Q: What does r²SCAN give for PRhSr (P63/mmc)?
A: The total magnetic moment per atom is 0.00 μB/atom.

Q: What does GGA-PBEsol give for perovskite KMgF3 (Pm-3m) (at 6 GPa) (remark: without LO-TO splitting)?
A: The maximum zone-center phonon frequency (no LO-TO splitting) is 550 cm^-1.
Measurements on KMgF3 (Pm-3m) at ambient pressure find a highest zone-centre phonon of 456.7 cm⁻¹ (single crystal, infrared reflectivity at room temperature).

Task: estimate the GGA-PBE result for ordered Cd0.5Zn0.5O (010) (Cm) (8.6 Å thick).
Answer: E_vac − E_CBM 4.96 eV

Q: What does r²SCAN give for DyGaO3 (P63cm) (remark: 4f moments left out)?
A: The total magnetic moment per atom is 0.00 μB/atom.

Task: estimate the r2SCAN, for the best-conducting or the mean polarisation result for D023 Al3Zr.
Answer: ħω_p of the lowest plasmon (most conductive polarisation or polarisation average) 16.47 eV

Task: estimate the r2SCAN+rVV10 result for Pd3Rb2S4 (Fddd).
Answer: total magnetic moment per atom 0.00 μB/atom

Task: estimate the r²SCAN result for InO6Sr2Ta (P21/m).
Answer: total magnetic moment per atom 0.00 μB/atom

Q: What does HSE06 give for AuCu3I6 (C2/m)?
A: The theoretical E_gap is 0.46 eV.

Task: estimate the GGA-PBEsol result for cubic BP (under 10 GPa).
Answer: average volume per atom 10.9 Å^3/atom
Measurements on BP (F-43m) at ambient pressure find a volume of 11.68 Å³/atom (diffraction).

Q: What does r2SCAN+rVV10 give for vacancy-ordered double perovskite Cs2ZrBr6 (Fm-3m)?
A: The average volume per atom is 34.9 Å^3/atom.

Q: What does DD-r2SCANH with spin-orbit coupling give for ClLuMoO4 (P-1)?
A: The theoretical E_gap is 5.30 eV.

Q: What does PET-OMAD-S (machine-learned potential) give for ordered InP0.5As0.5 (P3m1)?
A: The average volume per atom is 26.8 Å^3/atom.

Task: estimate the HSE06 result for pyrite-type GeO2.
Answer: theoretical E_gap 3.19 eV
As measured, GeO2 (rutile, P42/mnm) has a band gap of 4.68 eV (10 K, optical absorption).

Q: What does r2SCAN+D4 give for AsS2Sb2 (C2/m)?
A: The E_f is -0.22 eV/atom.

Q: What does GGA-PBE give for HfOs (Pm-3m)?
A: The crystallographic density D_x is 17.66 g cm⁻³, the cohesive energy is 8.07 eV/atom and the total DOS at the Fermi energy is 0.15 per eV per atom.

Task: estimate the r2SCAN+rVV10 result for Cs2LiAlCl6 (Fm-3m).
Answer: crystallographic density D_x 3.41 g cm⁻³, ΔE vs. competing phases 29 meV atom⁻¹ and cohesive energy 3.65 eV/atom